compound	space group	system	method	cell volume per atom [Å^3/atom]	measured
Ag2BaGeTe4	I222, No. 23	-	r2SCAN+rVV10	32	-
NaAlSi	P4/nmm, No. 129	+1% biaxial strain in the (001) plane	PBE+D3(BJ)	20	unstrained NaAlSi (P4/nmm): volume = 21.03 Å³/atom (diffraction)
zinc oxide (ZnO)	F-43m, No. 216	+1% biaxial strain in the (111) plane	Tersoff (force field)	12	unstrained ZnO (P63mc): volume = 11.90 Å³/atom (298 K, diffraction)
NaBeH3	Pnma, No. 62	-	r²SCAN	10	-
Ba3PbS4	Pmmm, No. 47	-	r2SCAN+rVV10	31	-
ZnSc2S4 thiospinel	-	-	r²SCAN	21	-
full-Heusler HfNi2Sn	-	-	MACE-MPA-0 (machine-learned potential)	15	volume = 15.19 Å³/atom (diffraction)
Si2O3(OH)2·2H2O	Fdd2	-	r2SCAN+rVV10	11	-
FePt2Ni9	P4/mmm	+1% uniaxial strain along [001]	PET-OMat-S (machine-learned potential)	12	-
WC-type molybdenum phosphide	-	+0.8% uniaxial strain along [0001]	PW91	15	unstrained MoP (P-6m2): volume = 14.35 Å³/atom (diffraction)
La2EuAl2O7	I4/mmm, No. 139	-	r²SCAN	12	-
InGaN2	P-4m2	-	GFN1-xTB (tight binding)	15	-
Ba4AgPbP	P4/mmm, No. 123	-	r²SCAN	38	-
Th7Rh3	P63mc, No. 186	-	r²SCAN	27	volume = 27.40 Å³/atom (diffraction)
TlSbO3	Fd-3m	-	r²SCAN	15	TlSbO3 (P6322): volume = 17.40 Å³/atom (diffraction)
CaCo3B2	P6/mmm	-	PBE	11	-
CdAg	Pm-3m, No. 221	-	r²SCAN	19	volume = 18.46 Å³/atom (diffraction)
SrPb3F8	Pm-3m, No. 221	-	PBEsol	17	-
Ba2CuUO6	I4/m	-	r2SCAN+rVV10	15	-
sodium antimonite (NaSbO2)	Pca21, No. 29	-	PBE	21	-
U3Rh3Sb4	I-43d, No. 220	-	PBE	22	-
CaReN3	C2/c, No. 15	-	r²SCAN	15	-
lithium orthoniobate (Li3NbO4)	P2/c, No. 13	no spin	r2SCAN+U	9	Li3NbO4 (C2/m): volume = 9.39 Å³/atom (20 K, diffraction)
Ga2TeSe	P-6m2, No. 187	-1% biaxial strain in the (0001) plane	PET-OMat-S+D3(BJ) (machine-learned potential)	27	-